Computed values

When electrons in Ga4TiO8 (C2/m) is calculated with HSE06 + spin-orbit coupling, the maximum PF/τ at 300 K is 11 ×10¹⁰ W/(m K² s), the maximum PF/τ at 600 K is 18 ×10¹⁰ W/(m K² s) and the maximum PF/τ at 900 K is 21 ×10¹⁰ W/(m K² s).

We ran r2SCAN-L on SrAuSe₂ (strontium gold selenide) (C2/m) and found that its theoretical electronic band gap is 0.00 eV.

When VWPt4 (P4/mmm) is calculated with DFT-r2SCAN, the unsigned on-site spin magnetic moment (V, w/ SOC) is 1.27 μ_B.

When C₇H₃N₂NaO₆ (P3₁21) is calculated with r2SCAN+rVV10, the average electron effective mass is 8.90 m_0.

We ran DFT-r2SCAN on the (112̄3) face of Ti-Co-Zn compound Ti₃Co₄Zn (R3̄m) and found that its surface energy per unit area is 2.57 J m-2.

When the (010) face of Au-Ag-Cu-In compound Au₃Ag₂CuIn₂ (Cm) (7.5 Å film) is calculated with DFT-r2SCAN, the WF is 4.32 eV.

When 1T-tantalum ditelluride (P3̄m1) is calculated with TPSS, the mean density of states in a window of roughly ±0.2 eV centred on EF is 0.612 states/eV per atom and the average Fermi velocity is 4.985 10⁵ m/s.

We ran HSE06+D3 on C16H11BrO (P21/c) (at 1.5 GPa) and found that its mean atomic volume is 9.6 Å3/atom. When C16H11BrO (P21/c) at ambient pressure is measured, the volume is 10.64 Å³/atom (153 K, diffraction).

We ran DFT-HSE06 on PbSnSSe (R3m) and found that its theoretical electronic band gap is 0.31 eV.

We ran DFT-r2SCAN on the Yb-Sn compound Yb₂Sn (P6₃/mmc) and found that its 5d-projected electron count per Yb site in the occupied bands is 1.6, its centre of gravity of the occupied Yb 5d states with respect to the Fermi energy is -2.62 eV, its 4f-projected electron count per Yb site in the occupied bands is 13.8, its centre of gravity of the occupied Yb 4f states with respect to the Fermi energy is -0.25 eV, its 5s-projected electron count per Sn site in the occupied bands is 1.1 and its centre of gravity of the occupied Sn 5s states with respect to the Fermi energy is -7.45 eV.

When the 237Np Mössbauer parameters of BaNpO₂(PO₄)·H₂O (P2₁/c) is calculated with DFT-r2SCAN, the δIS (Np, rel. to NpAl₂) is -24 mm/s.

When Co2FeAl (Fm-3m) is calculated with the RPA on formation and cohesion (on r2SCAN's orbitals), the RPA atomization energy per atom is 4.27 eV atom⁻¹.

When CsNa₂RhCl₆ (cesium sodium rhodium chloride) (R3̄) (on the lattice of CsAg2RhCl6) is calculated with DFT-HSE06, the theoretical Eg^dir is 3.781 eV.

We ran r2SCAN+rVV10 with HSE06 band edges on monolayer WSSe (S side down) on Al(111) (remark: this method failed a lab check: a barrier's change between two contacts, against spectra) and found that its n-type SBH is 0.422 eV and its p-type SBH is 1.508 eV.

When the Zr-Ni-Cu compound ZrNiCu (Cmcm) is calculated with DFT-r2SCAN, the spectral width of the indefinite-permittivity range is 0.00 eV and the average interband ε₂ between 800 and 2500 nm is 37.

We ran r2SCAN+U on LiFe(PO₄)(OH) (lithium iron hydroxyphosphate) (P1̄) (at 600 K) and found that its 3rd-order/2nd-order force ratio in percent for thermal displacements with classical statistics is 23, its % of heat-carrying phonon scattering from 4ph processes is 17 and its Wigner coherence term as a percentage of total κL is 25.

When the Hf-Nb-Mn compound Hf₅NbMn₆ (Immm) is calculated with DFT-r2SCAN, the Curie temperature is 1180 K, the mean-field critical temperature is 1520 K and the θCW is 1510 K.

We ran SevenNet-l3i5 (machine-learned potential) on the Ru-Cu-Al compound Ru₂CuAl₆ (C2/m) (+2.4% uniaxial strain along [100], other dimensions held) (remark: doubtful: it relaxed to a cell whose proportions differ from the given one's by over 8%) and found that its strain energy is 4.896 meV/atom and its uniaxial stress (+ tensile, − compressive) is 4.502 GPa.

We ran DFT-r2SCAN on HgNb2O6 (C2/m) and found that its modulus of elasticity in shear is 37 GPa and its Young's modulus E is 100 GPa.

When KYHf₃CN₄ (R3̄m) is calculated with DFT-r2SCAN, the density ρ is 8.81 g/cm3, the energy above the lowest-energy combination of other phases is 56 meV/atom and the cohesive energy per atom is 6.62 eV atom⁻¹.

When ordered Hf₀.₇₅Ti₀.₂₅Pd₃ (P3̄m1) is calculated with HSE03, the mean density of states in a window of roughly ±0.4 eV centred on EF is 0.184 states/eV per atom.

When the (112̄0) face of B₅P₂AsSb₂ (R3m) (5.2 Å film) is calculated with DFT-r2SCAN, the surface energy per unit area is 1.32 J m-2.

We ran r2SCAN+rVV10 on melt-quenched amorphous Sb₃₆Te₃₉Se₂₅ (remark: a learned potential made the glass) and found that its density ρ is 5.614 g/cm3, its elastic modulus is 20.403 GPa, its mean coordination number ⟨r⟩ is 2.592, its bond length (mean) is 2.789 Å and its per-atom formation energy is -0.070 eV atom⁻¹.

When Cs₃Ca₂H₇ (cesium calcium hydride) (I4/mmm) is calculated with DFT-r2SCAN, the bulk modulus is 19 GPa.

We ran r2SCAN+U on KTi₃Si₂O(PO₄)₆ (P3̄1c) and found that its ⟨V_Bader⟩(K) is 23.3 Å^3, its ⟨V_Bader⟩(Ti) is 7.1 Å^3, its ⟨V_Bader⟩(Si) is 2.7 Å^3, its ⟨V_Bader⟩(P) is 2.7 Å^3 and its ⟨V_Bader⟩(O) is 16.5 Å^3.

When the Rh-Fe-Ir compound Rh₆FeIr (P3̄m1) (2 + 2 superlattice) is calculated with DFT-r2SCAN, the theoretical electronic band gap is 0.00 eV.

When MgSc₂HfN₄ (magnesium scandium hafnium nitride) (P2/m) (+3% uniaxial strain along [100], other dimensions held) is calculated with HISS+SOC, the theoretical electronic band gap is 1.21 eV.

We ran DFT-r2SCAN on HfTi₂Ni₂Pd₂As₄ (Pm) and found that its E_form is -0.76 eV atom⁻¹.

When the (112̄0) face of wurtsalt ZnZrN₂ is calculated with the study of adsorption in HSE06 (starting from r2SCAN's structures), the HSE06-calculated hydrogen adsorption energy ΔE_H is -0.10 eV.

We ran r2SCAN+rVV10 on C₁₁H₁₆Cl₂N₂O₂Zn (P1̄) and found that its energy separation between the two highest valence bands is 0.04 eV.

We ran DFT-r2SCAN on ScMoO₄F (C2/m) and found that its average on-site harmonic force constant for scandium is 254 N/m, its average on-site harmonic force constant for molybdenum is 995 N/m, its average on-site harmonic force constant for oxygen is 266 N/m and its average on-site harmonic force constant for fluorine is 116 N/m.

We ran DFT-r2SCAN on CuAu-I-type GaSb₀.₅As₀.₅ and found that its electron-phonon contribution to the band gap temperature coefficient at 300 K (fixed lattice) is -0.18 meV/K, its electron-phonon zero-point renormalization of the band gap (fixed lattice) is -22 meV and its vibrational correction to the static bandgap at 300 K without lattice expansion is -63 meV.